Calculated properties

HSE06+D3 gives Te2Se (R3m) a volume of 29 A^3/atom.

DFT-r2SCAN gives ordered MgSn0.5Si0.5P2 (I-4) a volume of 23 A^3/atom.

DFT-PBEsol gives Cd2BaLi2Ge2 (R-3m) (ε_[1-100] = -2%, uniaxial) a volume of 22 A^3/atom.

DFT-r2SCAN predicts that rubidium metatitanate (Rb2TiO3) (Cmcm) has a volume of 21 A^3/atom.

DFT-r2SCAN gives ZrW2Fe9 (R-3m) a volume of 13 A^3/atom.

r²SCAN+rVV10 gives UCa2Tl3Se6 (C2/m) a volume of 29 A^3/atom.

r²SCAN+D3(BJ) predicts that C2H3AuClN (P21/m) (under 1.5 GPa) has a volume of 13 A^3/atom.

r²SCAN+U predicts that Cs7Ni4F15 (P21/c) has a volume of 19 A^3/atom.

r²SCAN+rVV10 predicts that NbMoS4 (Cmm2) has a volume of 19 A^3/atom.

DFT-r2SCAN predicts that Sn4PtY (Cmcm) has a volume of 25 A^3/atom.

r²SCAN+D3(BJ)-ATM gives K2HgSiS3Se (Cm) a volume of 26 A^3/atom.

Experiment gives Ca3Al2O6 (Pm-3m) a volume of 13.43 Å³/atom (diffraction). PBE0 gives C3A (Ca3Al2O6) (I4/mmm) a volume of 11 A^3/atom.

When AgGaTe2 (I-42d) is measured, the volume is 29.51 Å³/atom (diffraction). r²SCAN+D4 gives silver gallium ditelluride (AgGaTe2) (R-3m) a volume of 24 A^3/atom.

MACE-MPA-0 (machine-learned potential) gives Sc2Co3Cu4 (Fmmm) a volume of 14 A^3/atom.

r²SCAN+rVV10 gives RuNi3Sb3 (C2/m) a volume of 16 A^3/atom.

DFT-PBEsol predicts that Ag2ZnPbS4 (I-4) has a volume of 23 A^3/atom.

DFT-PBEsol gives AlFe2V (Fm-3m) a volume of 11 A^3/atom.

r²SCAN+rVV10 predicts that ZrMnCs2Se4 (Fddd) has a volume of 36 A^3/atom.

DFT-PBEsol predicts that AgTeF6 (Fm-3m) has a volume of 20 A^3/atom.

r²SCAN+rVV10 predicts that Ge3Se4 (I222) has a volume of 27 A^3/atom.

MACE-MPA-0 (machine-learned potential) predicts that Al2ZnCu3 (Imma) (-1.2% isotropic strain within the (001) plane) has a volume of 13 A^3/atom.

revTPSS gives Co3Fe2Mn (P4/mmm) a volume of 11 A^3/atom.

DFT-r2SCAN predicts that PdCoSi2 (P4mm) has a volume of 13 A^3/atom.

DFT-PBEsol gives Os2Mn2YLaP4 (C222) a volume of 15 A^3/atom.

r²SCAN+rVV10 predicts that NpGaCaCl6 (P-31c) has a volume of 30 A^3/atom.

PET-OMAD-S (machine-learned potential) gives Mg2CuAlSe4 (I-42m) a volume of 24 A^3/atom.

MACE-MPA-0 (machine-learned potential) gives CuCoRu6 (Pm-3) a volume of 14 A^3/atom.

optB86b-vdW gives InY2Si2 (P4/mbm) a volume of 22 A^3/atom.

r²SCAN+rVV10 predicts that HgAg2GeSe3S (Cm) has a volume of 25 A^3/atom.

SevenNet-0 (machine-learned potential) predicts that HfZn2GeO6 (R3) has a volume of 11 A^3/atom.

DFT-r2SCAN predicts that Zn4Rh5Cr (P4/mmm) has a volume of 13 A^3/atom.

Experimentally, K3BeZr6Cl15 (C2/c) has a volume of 26.22 Å³/atom (diffraction). r²SCAN+rVV10 gives K3BeZr6Cl15 (C2/c) a volume of 26 A^3/atom.